First-principles data

C₁₃H₈N₂OTe [C2] by r²SCAN+rVV10 → volume 11.0 A^3/atom
Eu3TaO6 [R-3] by r2SCAN → volume 15.5 A^3/atom
CaRhF₅ [C2/c] by r2SCAN → volume 14.8 A^3/atom
La2Co7 [P63/mmc] by r2SCAN → volume 15.4 A^3/atom
spinel CdIn₂O₄ by r2SCAN → volume 14.0 A^3/atom [measured: volume 13.75 Å³/atom (diffraction)]
Sc₅ZrIr₄ [P4/mmm] by r2SCAN → volume 18.0 A^3/atom
B₂NAs [I4̄2d] by PET-MAD-S 1.6 (machine-learned potential) → volume 9.3 A^3/atom
AgCuZn₄ [C2/m], (100)-plane biaxial strain: -3% by HSE06 (remark: doubtful: it relaxed to a cell whose proportions differ from the given one's by over 8%) → volume 14.4 A^3/atom
Ga₂BiAs [R3m] by r²SCAN+rVV10 → volume 26.9 A^3/atom
LaYO₂Te [I4mm], (001)-plane biaxial strain: -2.4% by PBEsol → volume 19.5 A^3/atom
Ir₃Pt₂P₂ [Pmmn] by r²SCAN+rVV10 → volume 14.5 A^3/atom
Ba₂Zn₂GeSn [P6̄m2] by WC → volume 28.6 A^3/atom